Computed values

orthorhombic Sn<sub>4</sub>OF<sub>6</sub> (P2<sub>1</sub>2<sub>1</sub>2<sub>1</sub>) by r²SCAN → static permittivity 12
K4SnPbSe2Te2 (Pm) by PBEsol (remark: doubtful) → static permittivity 11
B1 strontium sulfide by B3LYP → static permittivity 11; vs expt.: static permittivity 9.4
Li2SiS3 (Cmc21), at 4 GPa by PBEsol → static permittivity 7
monoclinic Cu<sub>2</sub>CsICl<sub>2</sub> (P2<sub>1</sub>/m) by r2SCAN and r2SCAN+rVV10 → static permittivity 6
Zr2Pt2GaSb (I-42d), +2.4% uniaxial strain along [110], other dimensions held by PBEsol (remark: doubtful) → static permittivity 22
shimazakiite-4O (calcium pyroborate) by r²SCAN → static permittivity 7
orthorhombic MgCa<sub>3</sub>O<sub>4</sub> (Cmmm), uniaxial strain ∥ [001]: +1.6%, transverse dimensions constant by r²SCAN → static permittivity 21; vs expt.: MgCa3O4 (alloy, Fm-3m): static permittivity 10 (film, 15 nm, capacitance-voltage)